{"compound": "Sc2BiO", "space_group": "P4/nmm", "method": "r²SCAN+rVV10", "crystal density [g/cc]": 7.05, "energy relative to the most stable decomposition products [meV atom⁻¹]": 40, "cohesive energy [eV atom⁻¹]": 5.49, "total density of states (TDOS) at EF [per eV per atom]": 0.45}
{"compound": "Au2PbP2", "space_group": "Cmcm", "method": "DFT (r2SCAN)", "colour parameter L*": 74, "CIELAB red-green coordinate a*": -2, "CIELAB yellow-blue coordinate b*": 4, "CIE 1976 a,b chroma": 5}
{"compound": "SrGaAl3", "space_group": "I4mm", "method": "DFT (r2SCAN)", "imaginary part of the interband dielectric function at 3 eV": 20, "imaginary part of the interband dielectric function at 5 eV": 4.1}
{"compound": "SrBi2ScO6", "space_group": "R3", "method": "DFT (r2SCAN)", "density of states at the Fermi energy [per eV per atom]": 0.059}
{"compound": "Ca2TiSiO6", "space_group": "Fm-3m", "method": "DFT (r2SCAN)", "E above hull [meV atom⁻¹]": 82, "cohesive energy [eV atom⁻¹]": 6.34, "crystal density [g/cc]": 4.11}
{"compound": "YMoO3", "space_group": "Pnma", "method": "r²SCAN+U", "net magnetic moment μ [μ_B/atom]": 0.0}
{"compound": "Sr2Mg3Zn2", "space_group": "C2/m", "method": "DFT (r2SCAN)", "reflectance (λ = 450 nm) [%]": 65, "reflectance (λ = 550 nm) [%]": 68, "reflectance (λ = 633 nm) [%]": 71, "reflectance (λ = 650 nm) [%]": 72}
{"compound": "wurtzite AlN", "space_group": "P63mc", "system": "-0.8% biaxial strain in the (11-20) plane", "experiment": "unstrained AlN (P63mc): volume 10.43 Å³/atom (diffraction)", "method": "DFT (PBEsol)", "volume [Å³ per atom]": 10}
{"compound": "Ti12ZnAl3", "space_group": "P4/mmm", "method": "DFT (r2SCAN)", "formation energy [eV atom⁻¹]": -0.2}
{"compound": "Pb2ZnSnTe4", "space_group": "R-3m", "method": "DFT (LDA)", "remark": "without LO-TO splitting", "highest Γ-point phonon frequency [1/cm]": 134}
{"compound": "cubic C(100) on top of SiO2(001) (P4_12_12)", "method": "r²SCAN+rVV10 with HSE06 band edges", "valence band offset ΔEv (positive if lower in SiO2) [eV]": 3.00, "conduction band offset ΔEc (positive if lower in SiO2) [eV]": 0.74}
{"compound": "RbCaInTe3", "space_group": "Cmcm", "method": "r²SCAN+rVV10", "mean atoms-in-molecules (AIM) charge on Rb [e]": 0.81, "mean atoms-in-molecules (AIM) charge on Ca [e]": 1.47, "mean atoms-in-molecules (AIM) charge on In [e]": 0.74, "mean atoms-in-molecules (AIM) charge on Te [e]": -1.01}